NaAg₂TcBr₈ (P2/m, #10) by HSE06 -> calculated energy band gap 0.2 eV
MoW₂O₈ (Amm2, #38), substitutional nitrogen impurity at the oxygen site (site 2 of 6), 12.5% N by r2SCAN -> density of electronic states g(E) within roughly 0.4 eV on either side of the Fermi level 0.128 states/eV per atom
Fe2Pd9Au (P4/mmm) by r2SCAN -> heat of formation -0.1 eV per atom
MgZn₃Hg₂S₂Se₄ (Cm, #8) by TM (remark: doubtful: it includes the strain energy of another functional's geometry) -> heat of formation -0.6 eV per atom
Cs₃Cu₂I₅ (Pnma, #62) by HSEsol -> volume 42 Å³/atom; vs experimental value: volume = 42.57 Å³/atom (diffraction)
CaFeIn₅ (P4/mmm, #123) by r2SCAN -> EFG Vzz (Ca) 0.07 ×10²¹ V/m², ηQ(Ca) 0.00, absolute value of the nuclear quadrupole coupling constant of calcium 0.072 MHz, frequency of the uppermost Ca NQR line 0.016 MHz, EFG Vzz (Fe) 1.56 ×10²¹ V/m², ηQ(Fe) 0.00
Sr₃In₂Cl₈ (C2/m, #12) by r²SCAN+rVV10 -> nearest-neighbour Sr–Cl distance 2.85 Å, nearest-neighbour In–Cl distance 3.07 Å
TiAu₂ (P6/mmm, #191) by r2SCAN -> lowest zone-center optical phonon frequency (negative if imaginary) 37.35 1/cm